According to r2SCAN meta-GGA, Y2ScRh4Ge3 (P-4m2) has an average volume per atom of 18.1 Å^3/atom.

At the r2SCAN+rVV10 level, amorphous Ge36Si27Te21Se16 (remark: a learned potential made the glass) shows a mass per unit volume of 4.536 g/cm³, a modulus of elasticity of 46.870 GPa, an average atomic coordination of 3.247, an average bond length of 2.477 angstrom and a formation energy per atom (E_form) of 0.018 eV/atom.

At the HSE06 hybrid DFT level, CuAlF6 (R-3) shows a lowest zone-center optical phonon frequency (negative if imaginary) of 132.8 cm^-1.

According to r2SCAN+rVV10, C8H24O4P2S (P42/nmc) has a crystal density of 1.45 g/cm³.

According to r2SCAN meta-GGA, N3 O1 Sn4 Ti8 (P3̄m1, trigonal) has a bulk modulus K of 135 GPa.

At the r2SCAN meta-GGA level, ordered ScIn₀.₅Al₀.₅ (Pmmm, orthorhombic) shows a shear modulus G of 47.1 GPa, a modulus of elasticity of 117 GPa, a Poisson's coefficient ν of 0.25, a crystal density of 4.63 g/cm³, a bulk modulus of elasticity of 76.6 GPa and a universal elastic anisotropy (AU) of 1.2.

At the r2SCAN, for its lowest face level, rock-salt TiC shows a γs of 1.78 J m⁻² and a work function Φ of 4.61 eV. Measurements on TiC (Fm-3m) find a work function of 3.4 eV.

According to r2SCAN meta-GGA, B6 Ce1 Mn2 (Immm, orthorhombic) has a mean Bader atomic volume of cerium of 16.6 Å³, a mean Bader atomic volume of manganese of 8.8 Å³ and a mean Bader atomic volume of boron of 8.1 Å³.

At the r2SCAN meta-GGA level, B6 Ta5 (Cmmm, orthorhombic) (calculated at 300 K) (remark: metallic, and in good metals electrons carry most of the heat; the lattice part leaves out scattering by electrons, so may be too high) shows a κL of 70 W m-1 K-1, an isotopically pure lattice thermal conductivity of 71 W m-1 K-1, a lattice thermal conductivity at a grain size of 100 nm of 27 W m-1 K-1, a lattice component of thermal diffusivity of 25 mm²/s, a CV per unit volume of 2.80 MJ/(m³ K) and a heat-capacity-weighted relative anharmonic linewidth (% of phonon frequency) of 0.35.

At the HSE12 level, Si2 Sn1 (I4̄m2, tetragonal) (under 6 GPa) shows a theoretical direct gap Eg,dir of 0.936 eV.

According to r2SCAN with HSE06 band edges, a substitutional chlorine impurity at the oxygen site in As2 Ge1 O4 (P2₁/c, monoclinic) (Wyckoff position 4e (0.46, 0.11, 0.75), at the chemical potential limit most favorable to the defect) (remark: further charges may be stable) has a formation energy with the Fermi level at midgap of 1.49 eV.

At the DFT-LDA level, V1 W1 (Fd3̄m, cubic) (at the lattice parameters of TaW) shows a theoretical energy band gap of 0.00 eV.

At the DFT (PBEsol) level, Fe1 Li1 O6 Pb2 (C2/c, monoclinic) (remark: not the ground state) shows a speed of sound (longitudinal, polycrystalline) of 4.247 km s⁻¹, a vt (polycrystal) of 1.907 km s⁻¹ and a ΘD (elastic) of 270.6 K.

At the r2SCAN meta-GGA level, C4 Si1 Ti6 (Cmcm, orthorhombic) shows a single-crystal elastic constant C11 of 403 GPa, a single-crystal elastic constant C12 of 122 GPa, a single-crystal elastic constant C13 of 110 GPa, a single-crystal elastic constant C22 of 378 GPa, a single-crystal elastic constant C23 of 116 GPa and a single-crystal elastic constant C33 of 366 GPa.

At the HSE06 hybrid DFT level, the complex formed by a substitutional silicon impurity at the hafnium site and a substitutional barium impurity at the hafnium site in m-HfO₂ shows an Eb (Ba(Hf)⁻² + Si(Hf)⁰ → (Ba(Hf)–Si(Hf))⁻², > 0 is attractive) of 1.39 eV.

According to r2SCAN meta-GGA, Al2 Ca1 S2 Se2 (Ama2, orthorhombic) has a bulk modulus K of 43 GPa.

According to r2SCAN meta-GGA, Cu1 Ge1 Mg1 (P4/nmm, tetragonal) has a nearest-neighbour Cu–Ge distance of 2.49 angstrom and a nearest-neighbour Mg–Ge distance of 2.73 angstrom.

According to r2SCAN meta-GGA, SrMgPd2In4 (Amm2) has a hyperbolic bandwidth of 0.00 eV and a mean imaginary part of the interband dielectric function from 800 to 2500 nm of 40.

According to HSE06 hybrid DFT, Ge1 La1 Pt1 (I4₁md, tetragonal) has a DOS near EF (about ±0.2 eV) of 0.457 states/eV per atom.

At the r2SCAN meta-GGA level, Mn7 Pd9 (I4/mmm, tetragonal) shows a vibrational Helmholtz energy A_vib at 50 K of 29 meV atom⁻¹, a vibrational Helmholtz energy A_vib at 100 K of 25 meV atom⁻¹, a vibrational Helmholtz energy A_vib at 200 K of 6 meV atom⁻¹, a vibrational Helmholtz energy A_vib at 298 K of -24 meV atom⁻¹, a vibrational Helmholtz energy A_vib at 600 K of -160 meV atom⁻¹ and a vibrational Helmholtz energy A_vib at 1000 K of -400 meV atom⁻¹.

At the HSE06 hybrid DFT level, O2 Zr1 (Pnma, orthorhombic) (remark: doubtful: it includes the strain energy of another functional's geometry) shows an enthalpy of formation of -3.64 eV/atom. As measured, O2 Zr1 (baddeleyite, P21/c) has a formation enthalpy of -3.732 eV/atom.

At the r2SCAN meta-GGA level, Mo1 Ta5 (C2/m, monoclinic) shows an unscreened plasma energy of the conduction electrons of 6.90 eV, a lowest unscreened intraband plasma energy over electric-field directions of 5.65 eV, a ħω of the lowest plasmon of 22.07 eV, a −ε′/ε″ (633 nm) of 0.07, a percentage of solar radiation absorbed by an opaque slab of 35 % and a daylight transmittance of a 10 nm film of 29 %.

At the r2SCAN with HSE06's shift level, amorphous germanium-antimony-selenium-sulfur (30 at.% Ge, 21 at.% Sb, 26 at.% Se and 23 at.% S) (remark: a learned potential made the glass; this method failed a lab check: Tauc gap, between like materials) shows a theoretical E_Tauc of 0.907 eV.

At the r2SCAN meta-GGA level, α-Ta₂C shows an average volume per atom of 13.8 Å^3/atom. Measurements on it find a volume of 13.77 Å³/atom (293 K, diffraction).